Calculated properties

r2SCAN gives monoclinic Sr5Al2Si7 (C2/m, monoclinic) an elastic constant (C11) of 95.7 GPa, an elastic constant (C12) of 23.7 GPa, an elastic constant (C13) of 29.8 GPa, an elastic constant (C22) of 90.9 GPa, an elastic constant (C23) of 26.5 GPa and an elastic constant (C33) of 97.9 GPa.
r2SCAN with HSE06 band edges gives a substitutional S impurity at the P site in rhombohedral boron subphosphide (R-3m, rhombohedral) a transition level above valence band (+1/0) of 1.74 eV, a transition level below conduction band (+1/0) of 1.48 eV, a transition level above valence band (0/-1) of 2.92 eV and a transition level below conduction band (0/-1) of 0.29 eV.
r2SCAN gives L12 ZrPt3 (Pm-3m) a density of states within about 0.2 eV of the Fermi level of 0.158 states/eV per atom, a mean Fermi velocity of 3.885 10⁵ m/s, a Drude plasma energy (mean over directions) of 2.316 eV and a resistivity times mean free path, ρλ (mean over directions) of 61.71 10⁻¹⁶ Ω m².
r2SCAN predicts that orthorhombic WRh2Pt (Amm2, orthorhombic) has an elastic constant (C44) of 138 GPa, an elastic constant (C55) of 106 GPa and an elastic constant (C66) of 104 GPa.
r2SCAN predicts that NiGaSi2O6 (R3) (R3 order with 46% unlike pairs) has a lattice constant a of 4.723 Å, a lattice constant c of 14.45 Å, a density of 5.010 g/cm³ and a mean distance to the nearest neighbour of 1.810 Å.
r2SCAN with the coupling to phonons gives Sc3GaN (Pm-3m) a Sommerfeld coefficient γ in r2SCAN of 6.10 mJ/(mol K²).
r2SCAN shifted to the HSE06 gap predicts that monoclinic Sr3PtGa10O20 (C2/m, monoclinic) has an onset of direct absorption at 1 per μm of 4.72 eV, a theoretical onset above band gap of 0.94 eV, an onset of direct absorption at 10 per μm of 5.63 eV, a direct absorption at 589 nm of 0.00 per μm and an efficiency of an ideal solar cell 0.5 μm thick by direct absorption of 0.0 %.
r2SCAN predicts that cubic Sc2CoZn (Fm-3m, cubic) has a plasma frequency of 4.56 eV, a rms Fermi velocity of 5.13 ×10⁵ m/s, a resistivity times mean free path of 12.9 ×10⁻¹⁶ Ω m² and a spin polarisation of current of 57 %.
r2SCAN+rVV10 gives tetragonal BaMnBiF (P4/nmm, tetragonal) a bulk over shear modulus of 1.78, a longitudinal sound speed of 3.37 km/s, a transverse sound speed of 1.91 km/s, a mean sound speed of 2.12 km/s, a Debye temperature of 216 K and a minimum lattice thermal conductivity of 0.47 W/(m K).
r2SCAN+rVV10 gives triclinic Na2HgPtI6 (P1, triclinic) an energy above hull of 74 meV/atom, a cohesive energy of 2.45 eV/atom, a density of 5.54 g/cm³ and a formation energy with spin-orbit coupling of -0.648 eV/atom.
r2SCAN + spin-orbit coupling predicts that rhombohedral ordered GeSe0.5S0.5 (R3m, rhombohedral) (remark: The undoped crystal's own electrons and holes change the coefficient by 10 μV/K or more up to 10¹⁹ per cm³ at 600 K and up to 10²⁰ at 900 K, and the second set's often at heavier doping and lower temperature too. Those values, of which some even have their sign reversed, hang on the gap, and on giving electrons and holes the same relaxation time. r2SCAN usually makes a gap too narrow. HSE06 gives these bands a gap of 0.64 eV) has a undoped Seebeck coefficient with scattering by density of states (600 K) of 90 μV/K and a undoped Seebeck coefficient with scattering by density of states (900 K) of 88 μV/K.
r2SCAN predicts that hexagonal Nd3NiGaS7 (P6_3, hexagonal) (remark: without LO-TO splitting) has a highest zone-center phonon frequency of 381 cm⁻¹.
HSE06 predicts that a (110) slab of monoclinic lanthanum pyrosilicate (C2/m, monoclinic) (terminated by 2 O over La, from the bulk band edges) has a surface electron affinity of 0.54 eV.
r2SCAN gives tetragonal BaTiRhP2 (I-4m2, tetragonal) an electrons per atom (filled shells, P 3p) of 4.1 and a band centre from the Fermi level (filled shells, P 3p) of -3.42 eV.
PBEsol predicts that Ba6AlPbSb (P-6) has a formation energy of -0.53 eV per atom.
r2SCAN gives orthorhombic ZrPd6In5 (Immm, orthorhombic) an interband ε2 (0.5 eV) of 95, an interband ε2 (0.75 eV) of 61, an interband ε2 (1 eV) of 43, an interband ε2 (1.25 eV) of 33, an interband ε2 (1.5 eV) of 24 and an interband ε2 (2 eV) of 16.
r2SCAN gives trigonal SrCaGa2Al2 (P-3m1, trigonal) a plasma frequency of 2.48 eV, a rms Fermi velocity of 4.54 ×10⁵ m/s, a resistivity times mean free path of 41.7 ×10⁻¹⁶ Ω m², a lowest plasma frequency of 1.95 eV, a highest plasma frequency of 2.71 eV and a resistivity times mean free path along best axis of 36.7 ×10⁻¹⁶ Ω m².
r2SCAN predicts that monoclinic Sr4RhAg (C2/c, monoclinic) has a formation energy of -0.20 eV per atom.
HSE06 gives tetragonal K2TiWN4 (I-4, tetragonal) a theoretical band gap of 2.96 eV.
r2SCAN predicts that monoclinic La2ScAlS6 (P2_1/c, monoclinic) has a rms displacement at 298 K (La, a) of 0.104 Å, a rms displacement at 298 K (La, b) of 0.086 Å, a rms displacement at 298 K (La, c) of 0.097 Å, a rms displacement at 298 K (Sc, a) of 0.088 Å, a rms displacement at 298 K (Sc, b) of 0.088 Å and a rms displacement at 298 K (Sc, c) of 0.086 Å.
r2SCAN+rVV10 gives orthorhombic SrLaAuTe3 (Pnma, orthorhombic) an energy above hull of 45 meV/atom, a cohesive energy of 4.37 eV/atom, a density of 7.13 g/cm³ and a formation energy with spin-orbit coupling of -1.449 eV/atom.
r2SCAN+rVV10 predicts that monoclinic C10H10Br2O2 (Cc, monoclinic) has an electrons per atom (filled shells, Br 4p) of 5.0 and a band centre from the valence band top (filled shells, Br 4p) of -2.04 eV.
r2SCAN+rVV10 shifted to the HSE06 gap predicts that K2TcI4Br2 (C2/m) has a refractive index at long wavelengths of 2.28, an electronic permittivity of 5.19, a refractive index at 589 nm of 2.81, a birefringence at long wavelengths of 0.170, a birefringence at 589 nm of 0.568 and an onset of direct absorption at 1 per μm of 2.17 eV.
HSE06 + spin-orbit coupling gives free carriers (electrons) in monoclinic RhBi2 a Seebeck coefficient at 300 K (doping 1e+18 per cm³) of 33 μV/K, a Seebeck coefficient at 300 K (doping 1e+19 per cm³) of 26 μV/K, a Seebeck coefficient at 300 K (doping 1e+20 per cm³) of -50 μV/K and a Seebeck coefficient at 300 K (doping 1e+21 per cm³) of -41 μV/K.
r2SCAN predicts that orthorhombic chromium(III) nitride (Immm, orthorhombic) has a largest spin moment within a sphere of 2.33 μB. Experimentally, CrN (orthorhombic antiferromagnetic, Pnma) has an ordered moment of 2.36 μB (for Cr, neutron diffraction).
r2SCAN predicts that trigonal Si2CGe (P3m1, trigonal) (biaxial ε∥ = +1.6%, (0001) plane) (remark: doubtful) has a Drude plasma energy (mean over directions) of 2.200 eV and a Drude plasma energy (in the basal plane) of 2.454 eV.
r2SCAN gives tetragonal SrTiRhP2 (I-4m2, tetragonal) (remark: metallic, and in good metals electrons carry most of the heat) a bulk over shear modulus of 2.64, a longitudinal sound speed of 4.88 km/s, a transverse sound speed of 2.45 km/s, a mean sound speed of 2.75 km/s, a Debye temperature of 304 K and a minimum lattice thermal conductivity of 0.75 W/(m K).
r2SCAN gives V3MoMn4 (Pmmm) a wavelength (dip in reflectance) of 620 nm and a reflectance (dip in reflectance) of 47 %.
r2SCAN gives Sc4GaAsTe2 (P2/m) a unscreened plasma energy of free electrons of 2.20 eV, a least unscreened plasma energy over polarisations of 2.00 eV, a lowest plasmon of 16.46 eV, a sunlight absorbed by an opaque piece of 58 %, a daylight through a 10 nm film of 40 % and a width of hyperbolic range of 0.00 eV.
r2SCAN+U shifted to the HSE06 gap predicts that Ca2MnNpO6 (R-3) has a refractive index at 589 nm (across c) of 2.84 and a refractive index at 589 nm (along c) of 2.82.
r2SCAN+U gives a (010) slab of monoclinic SrAg2NiF6 (P2_1/c, monoclinic) (terminated by F over F and AgF) a filled surface states above valence top of 0.30 eV and a tensile surface stress averaged over directions of 0.4 N/m.
r2SCAN + spin-orbit coupling gives valence-band holes in monoclinic CaP2N4 (Cc, monoclinic) a Seebeck coefficient at 900 K (doping 1e+18 per cm³) of 745 μV/K, a Seebeck coefficient at 900 K (doping 1e+19 per cm³) of 546 μV/K, a Seebeck coefficient at 900 K (doping 1e+20 per cm³) of 348 μV/K and a Seebeck coefficient at 900 K (doping 1e+21 per cm³) of 151 μV/K.